First-principles data

compound; space group; case; experiment; functional; remark; result
fluorite-type copper dialuminide (CuAl2); -; -; CuAl2 (C16, I4/mcm): density 4.357 g/cm³; r2SCAN meta-GGA; -; "distance to the convex hull 0.0 meV/atom; E_coh per atom 3.90 eV per atom; N(EF) 0.27 per eV per atom; unenhanced Sommerfeld coefficient γ 1.92 mJ/(mol K²); crystal density 4.14 g/cm^3"
Y2Fe3Ni; R-3m; -; -; r2SCAN meta-GGA; -; "distance to the convex hull 80 meV/atom; E_coh per atom 4.54 eV per atom; N(EF) 0.71 per eV per atom; unenhanced Sommerfeld coefficient γ 10.02 mJ/(mol K²); crystal density 6.80 g/cm^3"
Sr2SiN2; Cmce; -; -; r2SCAN meta-GGA; -; "distance to the convex hull 108 meV/atom; E_coh per atom 4.58 eV per atom; N(EF) 0.05 per eV per atom; unenhanced Sommerfeld coefficient γ 0.60 mJ/(mol K²); crystal density 4.22 g/cm^3"
Y3Al3Ge2; Cmcm; -; -; r2SCAN meta-GGA; -; "distance to the convex hull 85 meV/atom; E_coh per atom 4.51 eV per atom; N(EF) 0.39 per eV per atom; unenhanced Sommerfeld coefficient γ 7.36 mJ/(mol K²); crystal density 4.65 g/cm^3"
MoAl; Fd-3m; -; -; PBEsol+DMFT; -; electronic specific heat coefficient 1.238 mJ/(mol K²)
NiSn; P63/mmc; -; -; PBEsol+DMFT; -; electronic specific heat coefficient 2.948 mJ/(mol K²)
PdCrSe4; Imma; -; -; r2SCAN meta-GGA; -; "distance to the convex hull 57 meV/atom; E_coh per atom 3.40 eV per atom; N(EF) 0.42 per eV per atom; unenhanced Sommerfeld coefficient γ 5.88 mJ/(mol K²); crystal density 6.02 g/cm^3"
ZrPd6Ag; P4/mmm; -; -; r2SCAN meta-GGA; -; "distance to the convex hull 17 meV/atom; E_coh per atom 4.61 eV per atom; N(EF) 0.77 per eV per atom; unenhanced Sommerfeld coefficient γ 14.64 mJ/(mol K²); crystal density 11.02 g/cm^3"
Ta10Ga6B; P-31m; -; -; r2SCAN meta-GGA; -; "distance to the convex hull 8 meV/atom; E_coh per atom 6.46 eV per atom; N(EF) 0.51 per eV per atom; unenhanced Sommerfeld coefficient γ 20.4 mJ/(mol K²); crystal density 13.71 g/cm^3; E_form (SOC) -0.425 eV per atom"
TaNi; Pmma; -; -; PBEsol+DMFT; -; electronic specific heat coefficient 6.676 mJ/(mol K²)
W2Te3; Cm; -; -; PET-MAD, harmonic, on a structure that the potential relaxed and DFT didn't; -; "ω_upper/ω_lower of the lowest phonon gap (MLIP, 1 if none) 1; MLIP zero-point energy E_ZPE 23.1 meV/atom; harmonic lattice entropy at 298 K from ML force field phonons 202.5 J/(mol K)"
Fr2FeCl6; Fm-3m; -; -; r2SCAN+U+rVV10; -; "distance to the convex hull 73 meV/atom; N(EF) 0.58 per eV per atom; unenhanced Sommerfeld coefficient γ 12.33 mJ/(mol K²); crystal density 4.43 g/cm^3; E_form (SOC) -1.492 eV per atom"
Hg3BeTe4; P-43m; -; -; r2SCAN+rVV10; -; "volume V at T = 300 K 31.43 Å3/atom; density at 300 K 7.40 g/cm^3; static-lattice bulk modulus 47 GPa; bulk modulus B at 0 K 46 GPa; bulk modulus B at 300 K 46 GPa; Cp at 300 K 191.2 J/(mol K)"
Co2Pt5Ni3; C2/m; -; -; PBEsol+DMFT; -; electronic specific heat coefficient 112.0 mJ/(mol K²)
Th2ScB6C3; P6/mmm; -; -; r2SCAN meta-GGA; -; "distance to the convex hull 0.0 meV/atom; E_coh per atom 7.00 eV per atom; N(EF) 0.23 per eV per atom; unenhanced Sommerfeld coefficient γ 6.4 mJ/(mol K²); crystal density 7.43 g/cm^3; E_form (SOC) -0.668 eV per atom"
LaPt2Cu; R-3m; -; -; r2SCAN meta-GGA; -; "distance to the convex hull 26 meV/atom; E_coh per atom 5.67 eV per atom; N(EF) 0.42 per eV per atom; unenhanced Sommerfeld coefficient γ 4.00 mJ/(mol K²); crystal density 13.39 g/cm^3; E_form (SOC) -0.856 eV per atom"
K2NaCu2Cl6; C2/m; -; -; r2SCAN+U+rVV10; -; "distance to the convex hull 74 meV/atom; N(EF) 0.45 per eV per atom; unenhanced Sommerfeld coefficient γ 11.6 mJ/(mol K²); crystal density 2.58 g/cm^3"
HfAg2Zn3; P4/mmm; -; -; r2SCAN meta-GGA; -; "distance to the convex hull 61 meV/atom; E_coh per atom 2.85 eV per atom; N(EF) 0.37 per eV per atom; unenhanced Sommerfeld coefficient γ 5.22 mJ/(mol K²); crystal density 10.06 g/cm^3; E_form (SOC) -0.101 eV per atom"
TiCuAl2; P4/mmm; -; -; PBEsol+DMFT; -; electronic specific heat coefficient 4.780 mJ/(mol K²)
Zr2Ru; P4/mmm; -; -; r2SCAN, harmonic; -; "upper edge divided by lower edge of the lowest-frequency gap in the r2SCAN phonon spectrum (set to 1 without a gap) 1; DFT-r2SCAN zero point energy 29.2 meV/atom; r2SCAN phonon entropy Sph(298 K) 100.8 J/(mol K)"
La3In2Ga2; C2/m; -; -; r2SCAN meta-GGA; -; "distance to the convex hull 44 meV/atom; E_coh per atom 3.87 eV per atom; N(EF) 0.64 per eV per atom; unenhanced Sommerfeld coefficient γ 10.57 mJ/(mol K²); crystal density 6.45 g/cm^3"
LaCeN2; R-3m; -; -; r2SCAN meta-GGA; -; "constant-volume heat capacity at 50 K 21.2 J/(mol K); constant-volume heat capacity at 100 K 53.2 J/(mol K); constant-volume heat capacity at 200 K 82.4 J/(mol K); constant-volume heat capacity at 298 K 91.2 J/(mol K); constant-volume heat capacity at 600 K 97.6 J/(mol K); constant-volume heat capacity at 1000 K 98.8 J/(mol K)"
ScNi4Zn8; I4/mmm; -; -; r2SCAN meta-GGA; -; "distance to the convex hull 0.0 meV/atom; E_coh per atom 2.94 eV per atom; N(EF) 0.50 per eV per atom; unenhanced Sommerfeld coefficient γ 15.2 mJ/(mol K²); crystal density 7.69 g/cm^3"
Gd3CuGeS7; P63; -; -; r2SCAN meta-GGA; -; "constant-volume heat capacity at 50 K 77 J/(mol K); constant-volume heat capacity at 100 K 166 J/(mol K); constant-volume heat capacity at 200 K 246 J/(mol K); constant-volume heat capacity at 298 K 272 J/(mol K); constant-volume heat capacity at 600 K 292 J/(mol K); constant-volume heat capacity at 1000 K 296 J/(mol K)"
Ba8Ag2As; Cm; -; -; r2SCAN meta-GGA; -; "distance to the convex hull 69 meV/atom; E_coh per atom 2.60 eV per atom; N(EF) 0.69 per eV per atom; unenhanced Sommerfeld coefficient γ 17.8 mJ/(mol K²); crystal density 4.25 g/cm^3"
NdMgSi2; I41/amd; -; -; r2SCAN meta-GGA; -; "distance to the convex hull 0.0 meV/atom; N(EF) 0.24 per eV per atom; unenhanced Sommerfeld coefficient γ 2.24 mJ/(mol K²); crystal density 4.48 g/cm^3"
AlB2-type vanadium diboride (VB2); -; -; heat capacity 48.6 J/(mol K) (hexagonal); r2SCAN meta-GGA; -; "constant-volume heat capacity at 50 K 0.9 J/(mol K); constant-volume heat capacity at 100 K 9.3 J/(mol K); constant-volume heat capacity at 200 K 29.4 J/(mol K); constant-volume heat capacity at 298 K 44.4 J/(mol K); constant-volume heat capacity at 600 K 63.9 J/(mol K); constant-volume heat capacity at 1000 K 70.5 J/(mol K)"
amorphous Ge79Bi21 oxide; -; -; -; r2SCAN+rVV10; a learned potential made the glass; "vibrational entropy at 300 K 2.56 k_B per atom; vibrational zero-point energy 73.5 meV/atom"
FeNi5Al4; P4/mmm; -; -; r2SCAN meta-GGA; -; "distance to the convex hull 32 meV/atom; E_coh per atom 4.76 eV per atom; N(EF) 0.52 per eV per atom; unenhanced Sommerfeld coefficient γ 12.2 mJ/(mol K²); crystal density 6.49 g/cm^3"
Sc3Sb2S; P-3m1; -; -; r2SCAN, harmonic; -; "upper edge divided by lower edge of the lowest-frequency gap in the r2SCAN phonon spectrum (set to 1 without a gap) 1; DFT-r2SCAN zero point energy 31.8 meV/atom; r2SCAN phonon entropy Sph(298 K) 195.0 J/(mol K)"
lutetium stannate (Lu2Sn2O7); Fd-3m; element: Lu; heat capacity 212.4 J/(mol K) (powder, 298.15 K, adiabatic calorimetry); a learned potential, harmonic, at constant volume, on a structure that the potential relaxed and DFT didn't; -; harmonic phonon heat capacity at 298 K calculated with a machine-learned potential 210 J/(mol K)
NiCu3; Pm-3m; -; -; PBEsol+DMFT at 600 K with a fixed double counting; -; "relative DMFT spectral weight of the magnetic ions at the poorer gap edge (taken as 0 for no gap or a gap set by a wide band) 0.00 %; electronic heat capacity coefficient by DMFT 5.6 mJ/(mol K²)"